DFT results

Crystal; Symmetry; Functional; Remark; Result; experiment
MnCo3Ga2; Cmmm; r²SCAN; -; "density 8.72 g/cm3; energy above the lowest-energy combination of other phases 14 meV/atom; crystal binding energy relative to isolated atoms 4.03 eV atom⁻¹; electronic density of states at the Fermi level N(E_F) 0.44 per eV per atom"; -
Ba5Se4Te; I4/m; r²SCAN; -; "density 4.915 g/cm3; average nearest-neighbor distance ⟨d_NN⟩ 3.299 Å; lattice parameter a 10.64 Å; c-axis length 6.747 Å; mean bond length between the Ba site and its 6 nearest neighbours 3.368 Å"; -
glassy AlYHfZrOx (Al:Y:Hf:Zr = 49:24:18:9); -; r2SCAN+rVV10; a learned potential made the glass; "density 5.146 g/cm3; elastic modulus 125.418 GPa; mean cation coordination number 5.391; mean bond length 2.037 Å; per-atom formation energy -3.519 eV atom⁻¹"; -
amorphous Nb59Ti24Ta11Ba6 oxide; -; r2SCAN+rVV10; a learned potential made the glass; "density 4.623 g/cm3; elastic modulus 72.070 GPa; mean cation coordination number 5.667; mean bond length 2.021 Å; per-atom formation energy -2.999 eV atom⁻¹"; -
ZnVO3; C2/c; r2SCAN+U; -; density 5.06 g/cm3; -
glassy TiNbGaZrOx (Ti:Nb:Ga:Zr = 67:17:9:7); -; r2SCAN+rVV10; a learned potential made the glass; density 4.31 g/cm3; -
melt-quenched amorphous Zr–W–Si (57 at.% Zr, 13 at.% W and 30 at.% Si); -; r²SCAN; a learned potential made the glass; "density 7.231 g/cm3; average CN 11.953; mean bond length 3.019 Å; per-atom formation energy -0.404 eV atom⁻¹"; -
NaInSe2; R-3m; PBEsol; -; "density 5.153 g/cm3; average nearest-neighbor distance ⟨d_NN⟩ 2.824 Å; lattice parameter a 3.973 Å; c-axis length 20.92 Å; mean bond length at the In site for 6-fold coordination 2.763 Å"; a = 3.972, c = 20.89 Å (powder, X-ray diffraction)
NaGd4S5; R-3m; r²SCAN; -; "density 6.05 g/cm3; energy above the lowest-energy combination of other phases 10 meV/atom; crystal binding energy relative to isolated atoms 5.39 eV atom⁻¹; electronic density of states at the Fermi level N(E_F) 0.35 per eV per atom"; -
RhMo2O6; P42/mnm; r²SCAN; -; "density 6.64 g/cm3; energy above the lowest-energy combination of other phases 72 meV/atom; crystal binding energy relative to isolated atoms 5.52 eV atom⁻¹; electronic density of states at the Fermi level N(E_F) 0.24 per eV per atom"; -
YAl2N3; Imm2; r²SCAN; -; "density 4.075 g/cm3; average nearest-neighbor distance ⟨d_NN⟩ 1.943 Å; lattice parameter a 3.275 Å; b-axis lattice constant 10.07 Å; c-axis length 4.568 Å; mean bond length between the Y site and its 4 nearest neighbours 2.256 Å"; -
CoZn2Al6; P-62m; r²SCAN; -; density 4.41 g/cm3; -
CoThCl6; P-31c; r2SCAN+U+rVV10; -; "density 3.81 g/cm3; energy above the lowest-energy combination of other phases 84 meV/atom"; -
SrLa2MnO6; Cc; r2SCAN+U; -; "density 5.86 g/cm3; energy above the lowest-energy combination of other phases 58 meV/atom"; -
AgCu4I5; I-4; r²SCAN; -; "density 5.75 g/cm3; energy above the lowest-energy combination of other phases 23 meV/atom; crystal binding energy relative to isolated atoms 2.68 eV atom⁻¹"; -
FeAuSi2; P21; r²SCAN; -; "density 9.25 g/cm3; energy above the lowest-energy combination of other phases 62 meV/atom; crystal binding energy relative to isolated atoms 4.51 eV atom⁻¹; electronic density of states at the Fermi level N(E_F) 0.13 per eV per atom"; -
AgAuF7; Pnma; r²SCAN; -; density 5.21 g/cm3; -
glassy SiLaPOx (Si:La:P = 66:29:5); -; r2SCAN+rVV10; a learned potential made the glass; "density 3.635 g/cm3; elastic modulus 57.328 GPa; mean cation coordination number 4.820; mean bond length 1.978 Å; per-atom formation energy -3.185 eV atom⁻¹"; -
MgTiNb2; Ibam; r²SCAN; -; "density 5.65 g/cm3; energy above the lowest-energy combination of other phases 26 meV/atom; crystal binding energy relative to isolated atoms 4.79 eV atom⁻¹; electronic density of states at the Fermi level N(E_F) 1.07 per eV per atom"; -
V5S4; I4/m; PBEsol; -; "density 5.21 g/cm3; energy above the lowest-energy combination of other phases -60 meV/atom; electronic density of states at the Fermi level N(E_F) 0.60 per eV per atom"; -
Sn2SiO6; Pnnm; r2SCAN+rVV10; -; "density 6.34 g/cm3; crystal binding energy relative to isolated atoms 5.38 eV atom⁻¹"; -
NaCd2GaSe2S2; Fmm2; r²SCAN; -; "density 4.326 g/cm3; average nearest-neighbor distance ⟨d_NN⟩ 2.440 Å; lattice parameter a 8.704 Å; b-axis lattice constant 8.863 Å; c-axis length 10.74 Å; mean bond length at the S site for 4-fold coordination 2.538 Å"; -
Ti5Cu; Cmmm; r²SCAN; -; "density 5.203 g/cm3; average nearest-neighbor distance ⟨d_NN⟩ 2.697 Å; lattice parameter a 4.239 Å; b-axis lattice constant 13.34 Å; c-axis length 3.418 Å; mean bond length between the Cu site and its 8 nearest neighbours 2.690 Å"; -
InGaBr4; P2/c; r2SCAN+rVV10; -; "density 4.21 g/cm3; energy above the lowest-energy combination of other phases -7 meV/atom; crystal binding energy relative to isolated atoms 2.83 eV atom⁻¹"; -